{"formula": "Pb2CdO2I2", "sg": "C2/m, No. 12", "xc": "HSE", "calculated band gap [eV]": 3.04}
{"formula": "In4GaAs3Sb2", "sg": "R3m, No. 160", "case": "P = 1.5 GPa", "xc": "AM05", "calculated band gap [eV]": 0.00}
{"formula": "Se2S", "sg": "C2, No. 5", "case": "(010) in-plane biaxial strain of +2.4%", "xc": "DFT-LDA", "calculated band gap [eV]": 0.85}
{"formula": "LaCuIrGe2", "sg": "I-4m2, No. 119", "case": "(100) face, 8.3 Å thin film", "xc": "r²SCAN+SOC", "calculated band gap [eV]": 0.00}
{"formula": "PtAg3", "sg": "Pm-3m", "case": "at 4 GPa", "xc": "DFT-LDA", "calculated band gap [eV]": 0.00}
{"formula": "Cu2ZnGeSe4", "sg": "I-4", "xc": "vdW-DF-cx", "calculated band gap [eV]": 0.00, "experiment": "band gap = 1.38 eV (powder, diffuse reflectance)"}
{"formula": "CsLi6TaO6", "sg": "R-3m", "xc": "HSE", "calculated band gap [eV]": 5.99}
{"formula": "Ag2MgSiSe3S", "sg": "Cm, No. 8", "xc": "r²SCAN", "calculated band gap [eV]": 1.35}
{"formula": "Ba2Zn3F10", "sg": "C2/m, No. 12", "xc": "HSE", "calculated band gap [eV]": 7.01}
{"formula": "CsNbBr6", "sg": "R-3m, No. 166", "case": "fixed CsNbCl6 cell", "xc": "GGA-PBEsol", "calculated band gap [eV]": 0.93}
{"formula": "TiRhZnIn", "sg": "F-43m, No. 216", "xc": "r²SCAN", "calculated band gap [eV]": 0.00}
{"formula": "Sr22Nb10O47", "sg": "P1", "xc": "HSE", "calculated band gap [eV]": 4.14}
{"formula": "VOF3", "sg": "Cmc21", "xc": "r²SCAN+rVV10", "calculated band gap [eV]": 3.64}
{"formula": "HgSnSe", "sg": "Cmme, No. 67", "xc": "r²SCAN+rVV10", "calculated band gap [eV]": 0.00}
{"formula": "Au2As", "sg": "Immm, No. 71", "xc": "HSE", "calculated band gap [eV]": 0.00}
{"formula": "RuCu4Ag4", "sg": "I4/mmm, No. 139", "xc": "HISS", "calculated band gap [eV]": 0.00}